Laboratory data

As measured, H12C5BrNO (P21/m, 40 atoms per cell, 293 K, diffraction) is found to have a conventional cell volume of 401.4 Å³.
GeNi2Zn3 (Ni2SiZn3 type, Fd-3m, Z = 16, X-ray diffraction) was studied experimentally, and its conventional cell volume equals 1288 Å³.
As measured, Hg3Te2Br2 (I213, 28 atoms per cell) is found to have a conventional cell volume of 865.5 Å³.
K3SnTe3 (P21/c, 28 atoms per cell, diffraction) was studied experimentally, and its conventional cell volume equals 1122 Å³.